Calculated properties

Task: estimate the r2SCAN+rVV10 result for P2$_{1}$/m Ir$_{4}$Si$_{5}$(100) on top of Cmcm BaPdS$_{2}$(110).
Answer: shortest distance across 2.16 Å and interface dipole 1.55 eV

Q: What does r2SCAN+rVV10 with HSE06 band edges give for a Cd vacancy (V$_\text{Cd}$) in sphalerite-type CdSe?
A: The zero phonon line (electron capture at charge -1) is 0.55 eV, the relaxation energy (electron capture at charge -1) is 0.51 eV, the mean phonon energy (electron capture at charge -1) is 12 meV, the lower bound on the Huang Rhys factor (electron capture at charge -1) is 42.0 and the classical barrier to nonradiative capture (electron capture at charge -1) is 0.00 eV.

Q: What does r2SCAN give for pyrochlore Nd$_{2}$Zr$_{2}$O$_{7}$ (remark: 4f levels left out)?
A: The gap slope with pressure is -3.2 meV/GPa, the computed gap slope with log volume is 0.57 eV, the computed least direct gap slope with log volume is 0.98 eV and the hydrostatic bulk modulus is 176 GPa.
In experiments on Nd2Zr2O7 (Fd-3m), the bulk modulus is 140 GPa (powder, high-pressure X-ray diffraction).

Task: estimate the r2SCAN+rVV10, from the Fermi surface result for Ge$_{5}$SbTe$_{4}$ (I4/mmm).
Answer: mean plasma frequency 3.77 eV

Q: What does HSE06 give for IrAsS (Pca21)?
A: The computed least direct gap is 3.06 eV, the computed band gap with spin-orbit coupling is 2.21 eV and the computed least direct gap with spin-orbit coupling is 2.99 eV.

Task: estimate the r2SCAN+rVV10 result for BaSrMgP2 (Cmc21).
Answer: vibrational free energy (50 K) 32 meV/atom, vibrational free energy (100 K) 28 meV/atom, vibrational free energy (200 K) 9 meV/atom, vibrational free energy (298 K) -21 meV/atom, vibrational free energy (600 K) -154 meV/atom and vibrational free energy (1000 K) -390 meV/atom

Task: estimate the r2SCAN result for Sr$_{3}$YIr$_{8}$ (R3m) (remark: metallic, and in good metals electrons carry most of the heat).
Answer: bulk over shear modulus 2.95, longitudinal sound speed 4.22 km/s, transverse sound speed 2.04 km/s, mean sound speed 2.29 km/s, Debye temperature 257 K and minimum lattice thermal conductivity 0.66 W/(m K)

Task: estimate the SevenNet-l3i5 (machine-learned potential) result for LaSc$_{4}$ (I4/mmm) (+2.4% axial strain along [001] at fixed cross-section).
Answer: lowest optical phonon at the zone centre (negative if imaginary) 57.88 cm⁻¹

Task: estimate the r2SCAN result for Sc$_{4}$AgIn$_{3}$ (P4/mmm).
Answer: mean Bader basin volume (Sc) 13.3 Å³, mean Bader basin volume (Ag) 26.8 Å³ and mean Bader basin volume (In) 31.3 Å³

Q: What does HSE06 give for Sr$_{2}$Ti$_{4}$O$_{9}$F$_{2}$ (C2/m)?
A: The computed least direct gap is 4.39 eV and the computed band gap with spin-orbit coupling is 4.24 eV.

Q: What does r2SCAN give for TlHgRhF$_{6}$ (P312)?
A: The mean Bader basin volume (Tl) is 31.8 Å³, the mean Bader basin volume (Hg) is 20.2 Å³, the mean Bader basin volume (Rh) is 12.0 Å³ and the mean Bader basin volume (F) is 15.7 Å³.

Q: What does r2SCAN give for LaCm3(PO4)4 (Cm)?
A: The hole mass (at 9° from [101]) is 20 m_e, the hole mass (along b) is 27 m_e and the hole mass (at 9° from [10−1]) is 46 m_e.

Q: What does r2SCAN give for MgRh2Se4 (Fd-3m)?
A: The electron Frohlich coupling is 0.080, the electron polaron binding is 2.5 meV, the electron polaron mass is 0.32 m_e, the hole Frohlich coupling is 0.180, the hole polaron binding is 5.6 meV and the hole polaron mass is 1.4 m_e.

Q: What does r2SCAN give for MgTiPdZn (F$\bar{4}$3m)?
A: The formation energy is -0.4 eV per atom.

Task: estimate the PBEsol result for BaZnGe (P6$_{3}$/mmc).
Answer: lowest optical phonon at the zone centre (negative if imaginary) 64.59 cm⁻¹

Task: estimate the r2SCAN+U result for FePtSbO6 (P-31c) (at 600 K).
Answer: frequency below which heat is carried (50%) 84 cm-1 and frequency below which heat is carried (90%) 245 cm-1

Q: What does HSE06 give for Na$_{3}$O(NO$_{2}$) (I4cm)?
A: The computed band gap is 2.4 eV.

Q: What does r2SCAN give for BiMgO$_{2}$F (P4mm) (remark: signs depend on the cell's orientation)?
A: The second-harmonic coefficient (d33) is -5.03 pm/V and the second-harmonic coefficient (d31) is 2.93 pm/V.

Q: What does r2SCAN with HSE06 band edges give for a substitutional Al impurity at the Mg site (Al$_\text{Mg}$) in Mg$_{3}$V$_{2}$O$_{8}$ (R$\bar{3}$m) (remark: further charges may be stable)?
A: The zero phonon line (hole capture at charge 0) is 4.00 eV, the relaxation energy (hole capture at charge 0) is 0.33 eV, the emission peak if radiative (hole capture at charge 0) is 3.66 eV and the emission width at 300 K (hole capture at charge 0) is 0.31 eV.

Task: estimate the r2SCAN result for a (101)-oriented NbPt$_{2}$Zn surface (P4/mmm) (top layer Pt, then Nb and, on the other side, top layer Zn, then Pt).
Answer: mean surface energy 2.18 J/m² and mean tensile surface stress averaged over directions 2.7 N/m

Q: What does r2SCAN+rVV10 with HSE06 band edges give for monolayer GeS on ZrSiSe (remark: this method failed a lab check: a barrier's change between two contacts, against spectra)?
A: The electron barrier is 1.573 eV and the hole barrier is 0.826 eV.

Task: estimate the r2SCAN result for CsRb$_{5}$Au$_{2}$Br$_{4}$ (C2/m) ((001) biaxial strain, ε = -1%).
Answer: longest distance from Rb to its first shell of neighbours 3.513 Å and strain normal to the (001) plane 1.207 %

Task: estimate the r2SCAN+rVV10 result for Ag$_{2}$GaAlTe$_{4}$ (I$\bar{4}$) (evaluated at temperature T = 300 K).
Answer: cubic forces at classical thermal displacements percent of harmonic 22, four phonon percent of heat carrying phonons scattering 26 and tunnelling percent of conductivity 5

Q: What does r2SCAN give for MgRhZn$_{2}$ (I4/mmm)?
A: The plasma frequency is 5.78 eV, the rms Fermi velocity is 7.26 ×10⁵ m/s, the resistivity times mean free path is 11.0 ×10⁻¹⁶ Ω m², the lowest plasma frequency is 5.56 eV, the highest plasma frequency is 5.89 eV and the resistivity times mean free path along best axis is 11.0 ×10⁻¹⁶ Ω m².

Q: What does r2SCAN + spin-orbit coupling give for electrons in Cu3AuS2 (P1) (remark: The undoped crystal's own electrons and holes change the coefficient by 10 μV/K or more up to 10¹⁸ per cm³ at 600 K and up to 10¹⁹ at 900 K, and the second set's often at heavier doping and lower temperature too. Those values hang on the gap, and on giving electrons and holes the same relaxation time. r2SCAN usually makes a gap too narrow. HSE06 gives these bands a gap of 1.12 eV)?
A: The highest power factor over relaxation time (with a coefficient of at least 100 microvolt per K, 300 K) is 6.8 ×10¹⁰ W/(m K² s).

Task: estimate the r2SCAN+D4 result for AuGeTe (P$\bar{3}$m1).
Answer: formation energy 0.1 eV per atom

Task: estimate the r2SCAN+rVV10 result for P6/mmm NdGa2(10-12) on P4/nmm LaCuOSe(100) (remark: this method failed a lab check: work of separation).
Answer: work of separation 2.28 J/m²

Task: estimate the r2SCAN+rVV10 with HSE06 band edges result for a Sb antisite on the In site (Sb$_\text{In}$) in InAl$_{2}$Sb$_{3}$ (Cc) (in the growth environment that most promotes this defect) (remark: further charges may be stable).
Answer: formation energy with Fermi level at valence band top (charge +2) 0.48 eV, formation energy with Fermi level at valence band top (charge +1) 0.84 eV and formation energy with Fermi level at valence band top (charge 0) 1.59 eV

Q: What does r2SCAN give for Ag$_{2}$W$_{2}$O$_{7}$ (C2/m)?
A: The mean Bader charge (Ag) is 0.80 e, the mean Bader charge (W) is 2.99 e and the mean Bader charge (O) is -1.08 e.

Task: estimate the r2SCAN result for Co$_{6}$RhIr (P$\bar{6}$m2).
Answer: states at the Fermi level 0.72 per eV per atom

Task: estimate the r2SCAN+D3(BJ) result for a substitutional P impurity at the S site (P$_\text{S}$) (site 7 of 8) in MgZn$_{3}$S$_{4}$ (P3m1) (1-in-24 replacement).
Answer: net spin moment of the cell 1 μB and largest spin moment on one atom 0.462 μB

Task: estimate the PBEsol result for SrPt$_{3}$Si$_{2}$ (P6/mmm).
Answer: volume 17 Å³ per atom